DFT results

Formula & Symmetry & System & Theory & Remark & Highest optical phonon frequency at Γ [cm-1] & lab value \\
\hline
rock-salt lead monotelluride & Fm-3m & - & HSEsol & without LO-TO splitting & 28 & highest zone-centre phonon = 18 cm⁻¹ (rock salt, 5 K, optical spectroscopy) \\
PdTa₅ & P4/mmm & - & PET-OMAD-S (machine-learned potential) & without LO-TO splitting & 173 & - \\
VMnF₄ & Cmmm & - & r2SCAN+U & without LO-TO splitting & 486 & - \\
Ni₂Sn₃ & P-3m1 & - & PET-OMat-S (machine-learned potential) & without LO-TO splitting & 168 & - \\
GaCu₈ & I4/mmm & - & r²SCAN & without LO-TO splitting & 222 & - \\
Cu2GeO3 & Cc & - & PBEsol & without LO-TO splitting & 730 & - \\
AuKTe₂ & P4/mbm & - & PBEsol & without LO-TO splitting & 183 & - \\
MgSrSb & I4/mmm & P = 8 GPa & SOGGA & without LO-TO splitting & 278 & - \\
rock-salt SrO & Fm-3m & -1.6% biaxial strain in the (001) plane & r2SCAN+D3(BJ)-ATM & without LO-TO splitting & 253 & unstrained SrO (Fm-3m): highest zone-centre phonon = 224 cm⁻¹ \\
Al₃Mn₄Si & P4/mmm & +2.25% biaxial (001) strain at constant perpendicular cell length & MACE-MPA-0 (machine-learned potential) & doubtful: it relaxed to a cell whose proportions differ from the given one's by over 8%; without LO-TO splitting & 266 & - \\
AlCuZr₄ & P4/mmm & - & PET-OMat-S (machine-learned potential) & without LO-TO splitting & 266 & - \\
MnSO₄ (manganous sulfate) & Pnma & - & r2SCAN+U & without LO-TO splitting & 1221 & - \\
AlRhF₆ & R-3 & - & HSE06 & without LO-TO splitting & 677 & - \\
MgCd3S3Se & P3m1 & at 2 GPa & PBEsol & without LO-TO splitting & 335 & - \\
PbSO3 & Pnma & - & r²SCAN & without LO-TO splitting & 969 & highest zone-centre phonon = 965 cm⁻¹ (powder, infrared absorption in Nujol mull) \\
NiMnO₂ & Cmmm & P = 4 GPa & SevenNet-0 (machine-learned potential) & without LO-TO splitting & 430 & - \\
Cr2ZrS4 & C2/m & - & r²SCAN & without LO-TO splitting & 352 & - \\
YbCo2 & Fd-3m & - & r²SCAN & without LO-TO splitting & 260 & - \\
chalcopyrite CdGeP2 & I-42d & - & HISS & without LO-TO splitting & 412 & - \\
AlGa3S2Se4 & Cm & - & PBEsol & without LO-TO splitting & 471 & - \\
Ga₃Co₄Fe & P4/mmm & - & MACE-MPA-0 (machine-learned potential) & without LO-TO splitting & 229 & - \\
Ru2CoNiSi4 & Cmmm & - & PBEsol & without LO-TO splitting & 366 & - \\
GaMnF₅ & C2/c & - & r2SCAN+U & without LO-TO splitting & 633 & - \\
C₂H₃N (ethanenitrile) & Cmc2₁ & - & r2SCAN+rVV10 & without LO-TO splitting & 3106 & highest zone-centre phonon = 2996 cm⁻¹ (81 K, infrared transmission) \\
Pb₂Au₂LiNaTe₄ & P2 & under uniaxial strain of -2% in the [100] direction & r²SCAN & without LO-TO splitting & 215 & - \\
Zn2Mg2SeTe3 & R3m & +1% uniaxial strain along [11-20] & PET-MAD-S 1.6 (machine-learned potential) & without LO-TO splitting & 297 & - \\
AuCu4 & I4/mmm & - & r²SCAN & without LO-TO splitting & 228 & - \\
AlGaCu₂Se₄ & I-4 & - & r²SCAN & without LO-TO splitting & 348 & - \\
AlInAu₂Te₄ & I-4 & - & PBEsol & without LO-TO splitting & 288 & - \\
K2NiF4-type MgRb₂F₄ & I4/mmm & - & r²SCAN & without LO-TO splitting & 428 & - \\
MoO3-II & P21/m & -0.75% uniaxial strain along [001] & r2SCAN+rVV10 & without LO-TO splitting & 1048 & unstrained MoO3 (α, orthorhombic, Pnma): highest zone-centre phonon = 995 cm⁻¹ (powder, Raman-active modes only, Raman scattering) \\
CuNb2O6 & Pbcn & - & r²SCAN & without LO-TO splitting & 899 & - \\